DFT results

| Crystal | Symmetry | System | Functional | Remark | Result | expt. |
|---|---|---|---|---|---|---|
| C6Si5Sn | Pmm2 | - | TASK | - | electron band mass 0.27 m₀ | - |
| Ag3Ir2LiO6 | C2/m | at 300 K | r2SCAN | - | median group velocity vg of the heat carriers in the direction of maximum thermal conductivity 2.1 km/s; median relaxation time τ of the heat carriers in the direction of maximum thermal conductivity 9.8 ps | - |
| BaP3 | P2_1/c | holes | HSE06+SOC | - | absolute Seebeck coefficient S(T = 600 K) at doping level N = 1e+18 cm⁻³ 724 μV K⁻¹; absolute Seebeck coefficient S(T = 600 K) at doping level N = 1e+19 cm⁻³ 525 μV K⁻¹; absolute Seebeck coefficient S(T = 600 K) at doping level N = 1e+20 cm⁻³ 329 μV K⁻¹; absolute Seebeck coefficient S(T = 600 K) at doping level N = 1e+21 cm⁻³ 139 μV K⁻¹ | - |
| Mn3Pd3Au2 | Cmmm | - | r2SCAN | - | formation energy per atom -0.44 eV atom⁻¹ | - |
| (010)-oriented Ba3Cu2O5 surface | Immm | 8.1 Å film | BEEF-vdW | - | electron work function 3.47 eV | - |
| C7H7BrO2 | P2_1 | - | r2SCAN+rVV10 | - | 2p-projected electron count per C site in the occupied bands 2.7; C 2p-band center vs. VBM (occupied states) -4.73 eV; 1s-projected electron count per H site in the occupied bands 0.7; H 1s-band center vs. VBM (occupied states) -5.18 eV; 2p-projected electron count per O site in the occupied bands 4.5; O 2p-band center vs. VBM (occupied states) -4.03 eV | - |
| wurtzite GaN | P6_3mc | Mg-Sc pair (MgGa–ScGa) | r2SCAN | - | lowest energy found at a separation of 4.5 Å relative to the nearest-neighbor pair (charge state -1) 0.00 eV | - |
| wurtzite BeS | - | at 600 K | r2SCAN | - | a-axis phonon thermal conductivity κph 49 W/m·K; κL,b 49 W/m·K; κph ∥ c 48 W/m·K | - |
| Pb3S2Se2Sn | Pmm2 | +1.5% uniaxial strain along [100], other dimensions held | HSE06 | - | calculated direct gap Eg,dir 0.441 eV | - |
| ZrAuGe2 | P4/nmm | - | r2SCAN+D3(BJ)+SOC | - | calculated bandgap 0.00 eV | - |
| HfNi4Sb4Ti2 | I-42m | - | r2SCAN | signs depend on the cell's orientation | r41 0.21 pm/V; r63 0.14 pm/V | - |
| C16H6Cl2N4 | P2_1/c | - | r2SCAN+rVV10 | - | effective electron mass at 7° to the c direction 1.9 m₀; mn* at 7° to the bc-plane normal 6.0 m₀; electron effective mass along the b axis 14 m₀ | - |
| As4Rh6Y | P-6m2 | - | r2SCAN | - | 4p-projected electron count per As site in the occupied bands 3.4; normalized first moment of the occupied As 4p projected density of states about EF -5.17 eV | - |
| NdPdAs | P63/mmc | - | r2SCAN | - | 5d-projected electron count per Nd site in the occupied bands 2.0; normalized first moment of the occupied Nd 5d projected density of states about EF -3.20 eV; 4d-projected electron count per Pd site in the occupied bands 9.3; normalized first moment of the occupied Pd 4d projected density of states about EF -3.69 eV; 4s-projected electron count per As site in the occupied bands 1.5; normalized first moment of the occupied As 4s projected density of states about EF -11.75 eV | - |
| (100)-oriented Ir2S3 surface | Pbcn | top layer S, then Ir | r2SCAN | - | outward shift δz of outer S atoms with respect to mid-slab 0.00 Å | - |
| KCa2(HPO4)(H2PO4)3·2H2O | P1 | - | r2SCAN shifted to the HSE06 gap | - | refractive index at 589 nm in a direction 20° from the b axis 1.53; n(589 nm) at 15° from c 1.55; real part of the refractive index at 589 nm with the electric field 21° off the a axis 1.56 | - |
| a-SiO2 with a BaSb overlayer | - | - | r2SCAN | a learned potential made the glass | effective work function of the metal on the dielectric 2.88 eV; work function of the separated electrode 2.23 eV; unrelaxed work of adhesion 1.09 J m⁻² | - |
| HfTiO4 | P-1 | - | r2SCAN | - | O a-axis RMS displacement at 298 K 0.076 Å; root mean square displacement (RMSD) of O along the crystallographic b axis at 298 K 0.075 Å; square root of the c-axis mean-square displacement (MSD) of O at 298 K 0.076 Å | - |
| SiSn2Ta5 | I4/mcm | - | r2SCAN | - | bulk modulus B 192 GPa | - |
| C4H4N2O3 | P2_1/c | - | r2SCAN+rVV10 | - | cell volume per atom 9.8 Å³/atom | volume = 10.14 Å³/atom (150 K, diffraction) |
| AsS3Tl3 | R3m | - | r2SCAN+rVV10 | - | rate of change of the top mode's frequency with pressure 2.9 cm-1/GPa; Grüneisen parameter γi of the highest-wavenumber mode 0.21; lowest Grüneisen parameter among modes from 50 cm-1 upward 0.16; B 26 GPa | - |
| Br2Cl4Cs2Si | I4/mmm | - | PET-MAD-S 1.6 (machine-learned potential) | - | softest optical mode frequency at q = 0 (negative if unstable) 49.40 cm⁻¹ | - |
| cubic spinel Al2S4Zn | - | Li at the Zn position (LiZn) | r2SCAN with HSE06 band edges | - | trap level Et − Ev (1+/1-) 0.47 eV; trap depth Ec − Et (1+/1-) 2.96 eV | - |
| Y5Al3 | I4/mcm | - | r2SCAN | - | bulk resistivity times mean free path along the axis where the product is largest 59.5 ×10⁻¹⁶ Ω m²; spin polarisation of the current 11 % | - |